Within PBE+D3(BJ), a nanosheet of BiSbSeTe2 (R3m) (thickness of 2 layers) is found to have a cleaving energy of 0.49 J m⁻².

Within LAK, MgLiP (Fddd) is found to have a computed direct gap E_g^dir of 2.37 eV.

Within LDA, TiAl2 (Immm) is found to have an average volume per atom of 15.6 Å^3/atom. Experimentally, TiAl2 (Cmmm) has a volume of 16.09 Å³/atom (diffraction).

Al2GaP3 (I-4m2) (uniaxial strain ε = -0.8% along [001]) was studied in LDA, where its average volume per atom equals 20.0 Å^3/atom.

Within r2SCAN, VLiCs3S5 (P-1) is found to have a density of 3.05 g/cm3, an energy relative to competing phases of 36 meV/atom and a cohesion energy of 3.65 eV atom⁻¹.

rock-salt PbSe (Fm-3m) (-0.8% biaxial strain in the (001) plane) was studied in PET-MAD-S 1.6 (machine-learned potential), where its E(ε) − E(0) equals 1.431 meV/atom and its average in-plane stress (tensile positive) equals -1.013 GPa.

ZnCu4Y (P-6m2) was studied in PBE, where its minimum directional plasma frequency equals 5.11 eV, its maximum plasma frequency over all directions equals 6.86 eV, its root mean square Fermi velocity equals 5.77 10⁵ m/s, its resistivity–MFP product equals 9.3 10⁻¹⁶ Ω m², its best-axis ρλ product equals 6.9 10⁻¹⁶ Ω m² and its (ρλ)_max (worst axis) equals 11.2 10⁻¹⁶ Ω m².

NbCu (P63/mmc) was studied in vdW-DF2, where its average volume per atom equals 17.7 Å^3/atom.

HfTa3C4 (P4/mmm) (fixed Ta3TiC4 cell) was studied in revPBE, where its average DOS within approximately ±0.2 eV of the Fermi level equals 0.296 states/eV per atom.

Li7O2Br3 (Cmmm) was studied in PBE, where its density equals 2.92 g/cm3, its energy relative to competing phases equals 62 meV/atom and its cohesion energy equals 3.45 eV atom⁻¹.

Within PBEsol, AlBNP (P3m1) (biaxially strained by +2.4% in the (0001) plane) is found to have a min. optical phonon freq. at Γ (imag. as negative) of 174.3 cm⁻¹, an isotropic average of the lattice thermal conductivity tensor at room temperature of 140.5 W/(m·K), a κ_L (⊥ c, 300 K) of 160.1 W/(m·K), a phonon thermal conductivity along the c-axis at room temperature of 101.4 W/(m·K) and an average lattice thermal conductivity of the isotopically pure crystal at room temperature of 143.3 W/(m·K).

Within PBE, AlGa2N3 (P3m1) ((0001) biaxial strain, ε_∥ = +3%, ε_⊥ = 0) is found to have a harmonic mean of the directional hole effective masses of 0.445 m0, an E(ε) − E(0) of 26.51 meV/atom and an average in-plane stress (tensile positive) of 12.05 GPa.